DFT results

Pd3Pb2S2 (space group Pmma) | GGA-PBE | magnetic moment per atom: 0.00 μB/atom
hexagonal Ni12TiZr3 (space group No. 187) | r2SCAN meta-GGA | mass density: 8.54 g/cm³ | formation energy ΔEcp relative to the most competing phases: 8 meV atom⁻¹ | cohesive energy Ec: 5.29 eV atom⁻¹ | electronic DOS g(EF): 0.17 per eV per atom
orthorhombic GaNbTi2 (space group No. 63) | PBEsol with the coupling to phonons | γ: 10.89 mJ/(mol K²)
tetragonal silicon disulfide (SiS2) (space group No. 140) | r2SCAN+D3 | formation energy: -0.74 eV atom⁻¹ [experiment: SiS2 (Ibam): formation enthalpy -250.6 kJ/mol (298 K)]
B2 TiPt (space group Pm-3m) | r2SCAN, from the optical spectrum | conduction-electron plasma energy: 6.28 eV
zinc-blende CdS (space group F-43m) | r2SCAN meta-GGA | average volume per atom: 25.3 Å³/atom [experiment: volume 24.81 Å³/atom (diffraction)]
α-GeSe (space group Pnma) | HSE06 hybrid DFT | theoretical smallest direct band-gap energy Eg,dir: 0.37 eV [experiment: smallest direct gap 1.15 eV (single crystal, room-temperature absorption)]
rocksalt quicklime, under 12 GPa | GGA-PBEsol | average volume per atom: 12.4 Å³/atom [experiment: CaO (Fm-3m) at ambient pressure: volume 13.97 Å³/atom (293 K, diffraction)]
rocksalt magnesium selenide | GGA-PBEsol | Poisson's ratio (Voigt–Reuss–Hill average): 0.222 | aggregate compressional wave velocity VP: 5.414 km/s | transverse acoustic velocity vT in polycrystalline form: 3.236 km/s | ΘD (elastic): 391.2 K
CsTiF5 (space group Pnma) | r2SCAN meta-GGA | mass density: 3.66 g/cm³ | formation energy ΔEcp relative to the most competing phases: -7 meV atom⁻¹ | cohesive energy Ec: 5.01 eV atom⁻¹
SrGaSnH (space group P3m1) | GGA-PBEsol | lowest optical-branch frequency at the BZ center (negative for an imaginary mode): 107.0 cm-1
ScAl2N3 (space group P3m1), +3% uniaxial strain along [0001], other dimensions held | GGA-PBE | total energy per atom referenced to zero strain: 11.61 meV atom⁻¹ | uniaxial stress (tension positive): 10.16 GPa
orthorhombic bismuth selenobromide (BiSeBr) (space group No. 62) | derived from perturbation theory for the dielectric response (r2SCAN) | largest principal refractive index: 3.09 | mean Born effective charge Z* of bismuth: 4.03 e
tetragonal La3PH4S (space group No. 107) | r2SCAN meta-GGA | mass density: 5.08 g/cm³ | formation energy ΔEcp relative to the most competing phases: 107 meV atom⁻¹ | cohesive energy Ec: 4.29 eV atom⁻¹ | electronic DOS g(EF): 0.12 per eV per atom
rhombohedral VMoC2 (space group No. 160) | GGA-PBEsol | lowest optical-branch frequency at the BZ center (negative for an imaginary mode): 120.3 cm-1
rhombohedral K4H2Cl (space group No. 166) | r2SCAN+rVV10 | lowest of the three principal plasma energies: 0.02 eV | solar absorptivity of a planar surface: 73 % | localized surface plasmon resonance quality factor −ε1/ε2 at 633 nm: 0.00 | reflectance at 633 nm: 12 %